Computed values

compound & space group & case & theory & remark & result & experiment \\
\hline
ZrS & P4/nmm & - & r2SCAN & doubtful & mean Fermi velocity 4.766 10⁵ m/s & - \\
L12 Ni3Ge & Pm-3m & +2.4% uniaxial strain along [111] & LDA & - & mean Fermi velocity 1.632 10⁵ m/s & - \\
B1 cadmium selenide & - & - & PBEsol & - & mean Fermi velocity 4.275 10⁵ m/s; shear modulus (Hill average) 30.47 GPa; Young's modulus (Hill average) 80.02 GPa; elastic constant C11 124.6 GPa; elastic constant C12 44.72 GPa; elastic constant C44 25.39 GPa & CdSe (P63mc): shear modulus = 15.3 GPa, Young's modulus = 41 GPa (polycrystal, 298 K) \\
D022 vanadium trialuminide & #139 & -0.8% uniaxial strain along [110] & r2SCAN & - & mean Fermi velocity 2.260 10⁵ m/s; energy relative to the unstrained cell 0.918 meV/atom; uniaxial stress, positive in tension -2.588 GPa & - \\
Au3Cu & Pm-3m & - & PBEsol & - & mean Fermi velocity 8.936 10⁵ m/s; Drude plasma energy (mean over directions) 6.895 eV; resistivity times mean free path, ρλ (mean over directions) 11.04 10⁻¹⁶ Ω m² & - \\
face-centered cubic silver & - & +0.75% biaxial strain in the (001) plane & PBEsol & - & mean Fermi velocity 14.11 10⁵ m/s; Drude plasma energy (mean over directions) 9.190 eV; Drude plasma energy (in the basal plane) 9.189 eV; Drude plasma energy (along c) 9.190 eV; resistivity times mean free path, ρλ (mean over directions) 8.351 10⁻¹⁶ Ω m²; resistivity times mean free path, ρλ (in the basal plane) 8.341 10⁻¹⁶ Ω m² & unstrained Ag (Fm-3m): plasma energy = 8.9 eV (Drude fit to optical data), plasma energy = 8.88 eV (Drude fit to reflectance), plasma energy = 9.02 eV (Drude fit to optical data) \\
AgCuIn2 & P3m1 & - & PBE & doubtful & mean Fermi velocity 9.467 10⁵ m/s & - \\
NiAs-type VP & P63/mmc & - & TPSS & doubtful & mean Fermi velocity 2.403 10⁵ m/s & - \\
TiCuAl2 & P3m1 & - & PW91 & doubtful & mean Fermi velocity 2.654 10⁵ m/s & - \\
trinickel silicide & #221 & - & LDA & - & mean Fermi velocity 1.696 10⁵ m/s & - \\
GaIn2 & Fm-3m & - & r2SCAN & doubtful & mean Fermi velocity 11.79 10⁵ m/s & - \\
β-CuPd & - & - & r2SCAN & - & mean Fermi velocity 4.346 10⁵ m/s; Drude plasma energy (mean over directions) 5.939 eV; resistivity times mean free path, ρλ (mean over directions) 9.928 10⁻¹⁶ Ω m² & - \\
NiRu & #123 & - & PBE & doubtful & mean Fermi velocity 3.505 10⁵ m/s & - \\
Fe$_{2}$InV & #225 & - & PBEsol & - & mean Fermi velocity 1.467 10⁵ m/s; shear modulus (Hill average) 89.04 GPa; Young's modulus (Hill average) 234.8 GPa; elastic constant C11 336.4 GPa; elastic constant C12 155.5 GPa; elastic constant C44 88.12 GPa & - \\
Cu3Au-type NaPb$_{3}$ & - & - & WC & doubtful & mean Fermi velocity 5.999 10⁵ m/s & - \\
PtZn & #221 & - & r2SCAN & doubtful & mean Fermi velocity 6.691 10⁵ m/s & - \\